Computed values

r²SCAN gives La3Y2Au3 [Immm] a calculated band gap of 0.00 eV.

HSE06 gives cubic perovskite KMgCl3 a calculated least direct gap of 6.28 eV and a calculated band gap with spin-orbit coupling of 5.81 eV.

r²SCAN gives Mn2TaSe4 [P-1] a spin polarisation at Fermi level of 95 %.

PBEsol gives SrZnO2 [Pnma] a calculated smallest direct gap of 2.212 eV. In experiments on SrZnO2 (Pnma), the band gap is 3.95 eV (nanostructure, optical absorption edge).

r²SCAN gives Zr3O3N2 [Cmc21] (at 300 K) a frequency below which heat is carried in 100 nm grains (50%) of 95 cm-1 and a frequency below which heat is carried in 100 nm grains (90%) of 270 cm-1.

r²SCAN gives MnIr4CuGa2 [P4/mmm] a quadrupole coupling size (Cu) of 0.977 MHz and a highest NQR line (Cu) of 0.508 MHz.

r2SCAN+rVV10 with HSE06 band edges predicts that the Fe_{Sc} defect in Sc2CF2 [P-3m1] (remark: further charges may be stable) has an emission width at 300 K (hole capture at charge -1) of 0.48 eV.

r2SCAN+rVV10 shifted to the HSE06 gap predicts that Ga(HF2)F2 [C2/c] has an onset of direct absorption at 1 per μm of 8.26 eV, a calculated onset above band gap of 0.09 eV, an onset of direct absorption at 10 per μm of 9.12 eV, a direct absorption at 589 nm of 0.00 per μm and an efficiency of an ideal solar cell 0.5 μm thick by direct absorption of 0.0 %.

r2SCAN+rVV10 gives TlTeF5 [Pnma] an electron mass (along b) of 0.75 m_e, an electron mass (along c) of 1.0 m_e and an electron mass (along a) of 18 m_e.

r2SCAN+U predicts that Ag2ZnMnO4 [P2/m] has a calculated least direct gap of 0.88 eV.

r²SCAN predicts that Nb2VRe [P4/mmm] (no spin) has a volume of 15.9 Å³/atom.

r²SCAN predicts that La6InGa5 [Immm] has an electrons per atom (filled shells, La 5d) of 2.2, a band centre from the Fermi level (filled shells, La 5d) of -1.88 eV, an electrons per atom (filled shells, La 4f) of 0.2, a band centre from the Fermi level (filled shells, La 4f) of -0.99 eV, an electrons per atom (filled shells, In 5s) of 1.2 and a band centre from the Fermi level (filled shells, In 5s) of -5.37 eV.

HSE06 gives C22H24CoN4O8 [P-1] a calculated least direct gap of 4.01 eV.

r2SCAN with HSE06 band edges predicts that the Sn_{Cu} defect in Cu2HgSnS4 [I-42m] (remark: further charges may be stable) has a unpaired electrons (charge +3) of 0.00, a unpaired electrons (charge +2) of 1 and a unpaired electrons (charge +1) of 0.00.

PBEsol predicts that WV3C4 [Pmm2] has a density of states within about 0.2 eV of the Fermi level of 0.917 states/eV per atom, a shear modulus (Hill average) of 171.2 GPa, a Young's modulus (Hill average) of 436.1 GPa, a Poisson's ratio (Hill average) of 0.274, a longitudinal speed of sound in a polycrystal of 8.022 km/s and a transverse speed of sound in a polycrystal of 4.477 km/s.

r²SCAN predicts that LaPd3Rh4O12 [Im-3] has a plasma frequency of 1.08 eV, a rms Fermi velocity of 1.02 ×10⁵ m/s, a resistivity times mean free path of 47.7 ×10⁻¹⁶ Ω m² and a spin polarisation of current of -20 %.

HSE06 gives ScInS2 [P63/mmc] a calculated band gap of 0.92 eV.

PBEsol predicts that the (11-20) surface of 4H-Ag [P63/mmc] (7.2 Å film) (remark: doubtful) has a work function of 4.32 eV. Measurements on Ag (Fm-3m) find a work function of 4.5 eV (approximate value).

HSE06 predicts that CaAgPO4 [Cmcm] has a calculated least direct gap of 4.76 eV and a calculated band gap with spin-orbit coupling of 3.76 eV.

r²SCAN predicts that Ta4Nb3Mo4 [C2/m] has an interband ε2 (3 eV) of 20 and an interband ε2 (5 eV) of 19.

r2SCAN+rVV10 predicts that Cs2CdZnCl6 [Fm-3m] has an energy above hull of 21 meV/atom, a cohesive energy of 3.09 eV/atom and a density of 4.13 g/cm³.

r²SCAN gives LaAu [Cmcm] an elastic constant (C11) of 90.7 GPa, an elastic constant (C12) of 52.4 GPa, an elastic constant (C13) of 57.8 GPa, an elastic constant (C22) of 103 GPa, an elastic constant (C23) of 61.4 GPa and an elastic constant (C33) of 101 GPa.

r²SCAN predicts that KNiAu3(CN)6 [P312] has a shear modulus of 12.9 GPa, a Young's modulus of 34.7 GPa, a Poisson ratio of 0.34, a density of 4.55 g/cm³, a hydrostatic bulk modulus of 18.2 GPa and a universal anisotropy index of 14.

HSE06 with spin–orbit coupling predicts that electrons in SrAg2GeSeS3 [P1] has a highest power factor over relaxation time (with a coefficient of at least 100 microvolt per K, 300 K) of 2.2 ×10¹⁰ W/(m K² s), a highest power factor over relaxation time (with a coefficient of at least 100 microvolt per K, 600 K) of 10 ×10¹⁰ W/(m K² s) and a highest power factor over relaxation time (with a coefficient of at least 100 microvolt per K, 900 K) of 26 ×10¹⁰ W/(m K² s).